Calculated properties

* tetragonal B<sub>2</sub>MoW (No. 109): r2SCAN meta-GGA bulk elastic modulus 344 GPa
* tetragonal B<sub>2</sub>Mo<sub>5</sub>P (No. 140): PET-OMat-S (machine-learned potential) bulk elastic modulus 266 GPa
* tetragonal Ca<sub>2</sub>F<sub>8</sub>KLa (No. 139): r2SCAN meta-GGA bulk elastic modulus 75 GPa
* monoclinic Cs<sub>2</sub>Na<sub>3</sub>O<sub>4</sub>Tl (No. 14): r2SCAN meta-GGA bulk elastic modulus 40 GPa
* ThCoSi3 (I4mm): r2SCAN meta-GGA bulk elastic modulus 140 GPa
* ScCoGa4 (Cmcm): r2SCAN meta-GGA bulk elastic modulus 106 GPa
* tetragonal InPd<sub>2</sub>Yb<sub>2</sub> (No. 127): r2SCAN meta-GGA bulk elastic modulus 77 GPa
* monoclinic AlC<sub>4</sub>N<sub>2</sub>H<sub>4</sub>Br<sub>3</sub> (No. 15): r2SCAN+rVV10 bulk elastic modulus 16 GPa
* TlGaAlP3 (P3m1): GGA-PBEsol bulk elastic modulus 74 GPa
* Ca2AgZn2P3 (P63/mmc): r2SCAN meta-GGA bulk elastic modulus 72 GPa
* monoclinic GeMg<sub>2</sub>N<sub>4</sub>Zr (No. 10): PET-OMat-S (machine-learned potential) bulk elastic modulus 176 GPa
* orthorhombic O<sub>7</sub>RuY<sub>3</sub> (No. 38): r2SCAN meta-GGA bulk elastic modulus 134 GPa
* monoclinic Br<sub>2</sub>O<sub>2</sub>SSr<sub>4</sub> (No. 12): GGA-PBEsol bulk elastic modulus 24 GPa
* AsGa: OFR2 bulk elastic modulus 74 GPa; vs experiment: bulk modulus 78.4 GPa (zincblende)
* V2NiPd (P4/mmm): r2SCAN meta-GGA bulk elastic modulus 185 GPa
* monoclinic KNdO<sub>8</sub>W<sub>2</sub> (No. 12): r2SCAN meta-GGA bulk elastic modulus 99 GPa
* antiperovskite OPbYb<sub>3</sub>: r2SCAN meta-GGA bulk elastic modulus 66 GPa
* tetragonal BiBrO<sub>2</sub>Pb (No. 107): r2SCAN meta-GGA bulk elastic modulus 50 GPa; vs experiment: BiBrO2Pb (tetragonal Sillen X, I4/mmm): bulk modulus 53 GPa (powder, 300 K, high-pressure synchrotron XRD)
* triclinic As<sub>5</sub>Mg<sub>2</sub>Sn<sub>2</sub>Tl (No. 1): r2SCAN+rVV10 bulk elastic modulus 53 GPa
* rhombohedral Pd<sub>2</sub>PtSn<sub>4</sub> (No. 166): r2SCAN meta-GGA bulk elastic modulus 109 GPa
* tetragonal B<sub>2</sub>FeTi<sub>2</sub> (No. 127): r2SCAN meta-GGA bulk elastic modulus 223 GPa
* orthorhombic BaPdSe<sub>2</sub> (No. 63): r2SCAN+rVV10 bulk elastic modulus 42 GPa
* triclinic FeMgO<sub>7</sub>P<sub>2</sub> (No. 2): r2SCAN+U bulk elastic modulus 64 GPa
* cubic Ba<sub>2</sub>HgO<sub>6</sub>Ru (No. 225): GGA-PBEsol bulk elastic modulus 126 GPa